Compound	Space group	Method	Result	expt.
spinel cobalt chromite	-	r2SCAN+U	spin moment of Co 2.48 μB; spin moment of Cr 2.45 μB	-
Co2Na7O6	C2/c, No. 15	LDA	spin moment of Co 2.27 μB; spin moment of O 0.27 μB	-
Co2MnSn	Fm-3m	r2SCAN+rVV10	spin moment of Co 1.06 μB; spin moment of Mn 3.38 μB	ordered moment 0.75 μB (L2_1, for Co), ordered moment 3.6 μB (L2_1, for Mn)
ilmenite cobalt metatitanate	-	PBE0	spin moment of Co 2.60 μB	ordered moment 3.08 μB (ilmenite, for Co, 1.5 K, neutron powder diffraction)